First-principles data

r²SCAN gives ordered ScSb0.5P0.5 in P6_3/mmc (remark: metallic, and in good metals electrons carry most of the heat) an electronic thermal conductivity by Wiedemann Franz at 300 K of 28 W/(m K), a bulk over shear modulus of 1.65, a longitudinal sound speed of 5.79 km/s, a transverse sound speed of 3.35 km/s, a mean sound speed of 3.72 km/s, a Debye temperature of 395 K and a minimum lattice thermal conductivity of 0.89 W/(m K).
r²SCAN gives L12 LaTl3 in Pm-3m (remark: metallic, and in good metals electrons carry most of the heat) an electronic thermal conductivity by Wiedemann Franz at 300 K of 33 W/(m K), a bulk over shear modulus of 2.34, a longitudinal sound speed of 2.70 km/s, a transverse sound speed of 1.41 km/s, a mean sound speed of 1.58 km/s, a Debye temperature of 153 K and a minimum lattice thermal conductivity of 0.33 W/(m K).
r²SCAN predicts that Nb3MoCo2 in Fmm2 (remark: metallic, and in good metals electrons carry most of the heat) has an electronic thermal conductivity by Wiedemann Franz at 300 K of 14 W/(m K), a bulk over shear modulus of 2.84, a longitudinal sound speed of 6.04 km/s, a transverse sound speed of 2.96 km/s, a mean sound speed of 3.32 km/s, a Debye temperature of 401 K and a minimum lattice thermal conductivity of 1.1 W/(m K).
r²SCAN gives Ge5Se6 in C2/m (remark: metallic, and in good metals electrons carry most of the heat) an electronic thermal conductivity by Wiedemann Franz at 300 K (PBEsol) of 7.0 W/(m K), a bulk over shear modulus of 1.68, a longitudinal sound speed of 3.52 km/s, a transverse sound speed of 2.03 km/s, a mean sound speed of 2.25 km/s, a Debye temperature of 237 K and a minimum lattice thermal conductivity of 0.52 W/(m K).
r²SCAN predicts that VWP2 in P-3m1 (remark: metallic, and in good metals electrons carry most of the heat) has an electronic thermal conductivity by Wiedemann Franz at 300 K of 35 W/(m K), a bulk over shear modulus of 1.38, a longitudinal sound speed of 6.88 km/s, a transverse sound speed of 4.18 km/s, a mean sound speed of 4.61 km/s, a Debye temperature of 573 K and a minimum lattice thermal conductivity of 1.5 W/(m K).
r²SCAN predicts that RhPdIn2 in P4/mmm (remark: metallic, and in good metals electrons carry most of the heat) has an electronic thermal conductivity by Wiedemann Franz at 300 K of 50 W/(m K), a bulk over shear modulus of 4.69, a longitudinal sound speed of 4.26 km/s, a transverse sound speed of 1.73 km/s, a mean sound speed of 1.96 km/s, a Debye temperature of 228 K and a minimum lattice thermal conductivity of 0.65 W/(m K).
r²SCAN gives MgAlB4 in P6/mmm (remark: metallic, and in good metals electrons carry most of the heat) an electronic thermal conductivity by Wiedemann Franz at 300 K of 200 W/(m K), a bulk over shear modulus of 1.25, a longitudinal sound speed of 11.2 km/s, a transverse sound speed of 6.96 km/s, a mean sound speed of 7.68 km/s, a Debye temperature of 1103 K and a minimum lattice thermal conductivity of 3.3 W/(m K).
r²SCAN predicts that Mg5ZnIn in P4/mmm (remark: metallic, and in good metals electrons carry most of the heat) has an electronic thermal conductivity by Wiedemann Franz at 300 K of 110 W/(m K), a bulk over shear modulus of 1.88, a longitudinal sound speed of 4.78 km/s, a transverse sound speed of 2.67 km/s, a mean sound speed of 2.97 km/s, a Debye temperature of 315 K and a minimum lattice thermal conductivity of 0.71 W/(m K).
r²SCAN predicts that Hf5ZnSb3 in P63/mcm (remark: metallic, and in good metals electrons carry most of the heat) has an electronic thermal conductivity by Wiedemann Franz at 300 K of 15 W/(m K), a bulk over shear modulus of 1.74, a longitudinal sound speed of 4.35 km/s, a transverse sound speed of 2.48 km/s, a mean sound speed of 2.76 km/s, a Debye temperature of 302 K and a minimum lattice thermal conductivity of 0.70 W/(m K).
r²SCAN predicts that MgAl2B6 in P6/mmm (remark: metallic, and in good metals electrons carry most of the heat) has an electronic thermal conductivity by Wiedemann Franz at 300 K of 260 W/(m K), a bulk over shear modulus of 1.32, a longitudinal sound speed of 11.1 km/s, a transverse sound speed of 6.84 km/s, a mean sound speed of 7.55 km/s, a Debye temperature of 1093 K and a minimum lattice thermal conductivity of 3.3 W/(m K).
r²SCAN gives Mg6AgSn in P4/mmm (remark: metallic, and in good metals electrons carry most of the heat) an electronic thermal conductivity by Wiedemann Franz at 300 K of 85 W/(m K), a bulk over shear modulus of 1.95, a longitudinal sound speed of 4.74 km/s, a transverse sound speed of 2.61 km/s, a mean sound speed of 2.91 km/s, a Debye temperature of 314 K and a minimum lattice thermal conductivity of 0.73 W/(m K).
r²SCAN predicts that HfZrCN in R3m (remark: metallic, and in good metals electrons carry most of the heat) has an electronic thermal conductivity by Wiedemann Franz at 300 K of 61 W/(m K), a bulk over shear modulus of 1.35, a longitudinal sound speed of 7.13 km/s, a transverse sound speed of 4.36 km/s, a mean sound speed of 4.81 km/s, a Debye temperature of 620 K and a minimum lattice thermal conductivity of 1.7 W/(m K).
r²SCAN gives PdGaO2 in P6_3/mmc (remark: metallic, and in good metals electrons carry most of the heat) an electronic thermal conductivity by Wiedemann Franz at 300 K of 130 W/(m K), a bulk over shear modulus of 2.38, a longitudinal sound speed of 6.22 km/s, a transverse sound speed of 3.23 km/s, a mean sound speed of 3.61 km/s, a Debye temperature of 480 K and a minimum lattice thermal conductivity of 1.4 W/(m K).
r²SCAN gives ordered TiGe0.5Si0.5 in P2_1/m (remark: metallic, and in good metals electrons carry most of the heat) an electronic thermal conductivity by Wiedemann Franz at 300 K of 27 W/(m K), a bulk over shear modulus of 1.59, a longitudinal sound speed of 7.09 km/s, a transverse sound speed of 4.15 km/s, a mean sound speed of 4.60 km/s, a Debye temperature of 552 K and a minimum lattice thermal conductivity of 1.4 W/(m K).
r²SCAN gives BaIr2As2 in I4/mmm (remark: metallic, and in good metals electrons carry most of the heat) an electronic thermal conductivity by Wiedemann Franz at 300 K of 14 W/(m K), a bulk over shear modulus of 2.05, a longitudinal sound speed of 3.90 km/s, a transverse sound speed of 2.12 km/s, a mean sound speed of 2.37 km/s, a Debye temperature of 253 K and a minimum lattice thermal conductivity of 0.59 W/(m K). In experiments on it, the Debye temperature is 202 K (polycrystal, calorimetric, T³ term of the heat capacity).
r²SCAN predicts that SrMgPd2 in R-3m (remark: metallic, and in good metals electrons carry most of the heat) has an electronic thermal conductivity by Wiedemann Franz at 300 K of 71 W/(m K), a bulk over shear modulus of 1.91, a longitudinal sound speed of 3.70 km/s, a transverse sound speed of 2.05 km/s, a mean sound speed of 2.29 km/s, a Debye temperature of 239 K and a minimum lattice thermal conductivity of 0.53 W/(m K).
r²SCAN predicts that RhZn7 in Fm-3m (remark: metallic, and in good metals electrons carry most of the heat) has an electronic thermal conductivity by Wiedemann Franz at 300 K of 54 W/(m K), a bulk over shear modulus of 2.73, a longitudinal sound speed of 4.65 km/s, a transverse sound speed of 2.31 km/s, a mean sound speed of 2.59 km/s, a Debye temperature of 322 K and a minimum lattice thermal conductivity of 0.90 W/(m K).
r²SCAN predicts that ordered LaMg0.5Zn0.5 in P4/mmm (remark: metallic, and in good metals electrons carry most of the heat) has an electronic thermal conductivity by Wiedemann Franz at 300 K (PBEsol) of 15 W/(m K), a bulk over shear modulus of 1.78, a longitudinal sound speed of 3.63 km/s, a transverse sound speed of 2.06 km/s, a mean sound speed of 2.29 km/s, a Debye temperature of 222 K and a minimum lattice thermal conductivity of 0.46 W/(m K).
r²SCAN predicts that ε-NiIn (remark: metallic, and in good metals electrons carry most of the heat) has an electronic thermal conductivity by Wiedemann Franz at 300 K of 89 W/(m K), a bulk over shear modulus of 2.01, a longitudinal sound speed of 4.81 km/s, a transverse sound speed of 2.63 km/s, a mean sound speed of 2.93 km/s, a Debye temperature of 339 K and a minimum lattice thermal conductivity of 0.85 W/(m K).
r²SCAN gives B19 WIr in Pmma (at 300 K) (remark: metallic, and in good metals electrons carry most of the heat; the lattice part leaves out scattering by electrons, so may be too high) an electronic thermal conductivity by Wiedemann Franz at 300 K of 62 W/(m K), a lattice thermal conductivity of 41 W/(m K), an isotopically pure lattice thermal conductivity of 45 W/(m K), a lattice thermal conductivity in 100 nm grains of 24 W/(m K), a lattice thermal diffusivity of 15 mm²/s, an isochoric heat capacity of 2.67 MJ/(m³ K) and a heat capacity weighted anharmonic linewidth percent of frequency of 0.19.
r²SCAN gives Cu2RhGa in P4/mmm (remark: metallic, and in good metals electrons carry most of the heat) an electronic thermal conductivity by Wiedemann Franz at 300 K of 67 W/(m K), a bulk over shear modulus of 2.38, a longitudinal sound speed of 5.38 km/s, a transverse sound speed of 2.79 km/s, a mean sound speed of 3.13 km/s, a Debye temperature of 399 K and a minimum lattice thermal conductivity of 1.1 W/(m K).
r²SCAN gives Ni2AuSn4 in R-3m (remark: metallic, and in good metals electrons carry most of the heat) an electronic thermal conductivity by Wiedemann Franz at 300 K of 74 W/(m K), a bulk over shear modulus of 2.34, a longitudinal sound speed of 4.07 km/s, a transverse sound speed of 2.13 km/s, a mean sound speed of 2.38 km/s, a Debye temperature of 262 K and a minimum lattice thermal conductivity of 0.64 W/(m K).
r²SCAN predicts that Zr6CuBi2 in P-62m (remark: metallic, and in good metals electrons carry most of the heat) has an electronic thermal conductivity by Wiedemann Franz at 300 K of 12 W/(m K), a bulk over shear modulus of 1.82, a longitudinal sound speed of 4.74 km/s, a transverse sound speed of 2.67 km/s, a mean sound speed of 2.97 km/s, a Debye temperature of 314 K and a minimum lattice thermal conductivity of 0.71 W/(m K).
r²SCAN predicts that Nb6VAl in Pm-3 (remark: metallic, and in good metals electrons carry most of the heat) has an electronic thermal conductivity by Wiedemann Franz at 300 K of 8.7 W/(m K), a bulk over shear modulus of 2.52, a longitudinal sound speed of 5.81 km/s, a transverse sound speed of 2.96 km/s, a mean sound speed of 3.32 km/s, a Debye temperature of 382 K and a minimum lattice thermal conductivity of 0.97 W/(m K).
r²SCAN gives Mg4CuGa in I422 (remark: metallic, and in good metals electrons carry most of the heat) an electronic thermal conductivity by Wiedemann Franz at 300 K of 78 W/(m K), a bulk over shear modulus of 2.77, a longitudinal sound speed of 4.99 km/s, a transverse sound speed of 2.46 km/s, a mean sound speed of 2.77 km/s, a Debye temperature of 309 K and a minimum lattice thermal conductivity of 0.78 W/(m K).
r²SCAN gives monoclinic CoGe (at 300 K) (remark: metallic, and in good metals electrons carry most of the heat; the lattice part leaves out scattering by electrons, so may be too high) an electronic thermal conductivity by Wiedemann Franz at 300 K of 49 W/(m K), a lattice thermal conductivity of 4.6 W/(m K), an isotopically pure lattice thermal conductivity of 4.6 W/(m K), a lattice thermal conductivity in 100 nm grains of 3.4 W/(m K), a lattice thermal diffusivity of 1.6 mm²/s, an isochoric heat capacity of 2.94 MJ/(m³ K) and a heat capacity weighted anharmonic linewidth percent of frequency of 2.1.
r²SCAN predicts that HfPt2 in Cmcm (remark: metallic, and in good metals electrons carry most of the heat) has an electronic thermal conductivity by Wiedemann Franz at 300 K of 23 W/(m K), a bulk over shear modulus of 3.54, a longitudinal sound speed of 4.03 km/s, a transverse sound speed of 1.83 km/s, a mean sound speed of 2.06 km/s, a Debye temperature of 238 K and a minimum lattice thermal conductivity of 0.64 W/(m K).
r²SCAN gives MgPd7As2 in I4/mmm (remark: metallic, and in good metals electrons carry most of the heat) an electronic thermal conductivity by Wiedemann Franz at 300 K of 53 W/(m K), a bulk over shear modulus of 3.19, a longitudinal sound speed of 4.70 km/s, a transverse sound speed of 2.21 km/s, a mean sound speed of 2.49 km/s, a Debye temperature of 294 K and a minimum lattice thermal conductivity of 0.80 W/(m K).
r²SCAN gives ZrTiGe in P4/nmm (remark: metallic, and in good metals electrons carry most of the heat) an electronic thermal conductivity by Wiedemann Franz at 300 K of 20 W/(m K), a bulk over shear modulus of 1.71, a longitudinal sound speed of 6.08 km/s, a transverse sound speed of 3.49 km/s, a mean sound speed of 3.88 km/s, a Debye temperature of 439 K and a minimum lattice thermal conductivity of 1.0 W/(m K).
r²SCAN predicts that HfRhPdCu in Pmmm (remark: metallic, and in good metals electrons carry most of the heat) has an electronic thermal conductivity by Wiedemann Franz at 300 K of 42 W/(m K), a bulk over shear modulus of 2.24, a longitudinal sound speed of 4.98 km/s, a transverse sound speed of 2.63 km/s, a mean sound speed of 2.95 km/s, a Debye temperature of 357 K and a minimum lattice thermal conductivity of 0.94 W/(m K).
r²SCAN predicts that IrAl3 in P6_3/mmc (remark: metallic, and in good metals electrons carry most of the heat) has an electronic thermal conductivity by Wiedemann Franz at 300 K of 28 W/(m K), a bulk over shear modulus of 2.60, a longitudinal sound speed of 5.81 km/s, a transverse sound speed of 2.93 km/s, a mean sound speed of 3.28 km/s, a Debye temperature of 394 K and a minimum lattice thermal conductivity of 1.1 W/(m K).
r²SCAN gives Pt3Si in Pnma (at 300 K) (remark: metallic, and in good metals electrons carry most of the heat; the lattice part leaves out scattering by electrons, so may be too high) an electronic thermal conductivity by Wiedemann Franz at 300 K of 20 W/(m K), a lattice thermal conductivity (a) of 1.1 W/(m K), a lattice thermal conductivity (b) of 1.2 W/(m K) and a lattice thermal conductivity (c) of 0.87 W/(m K).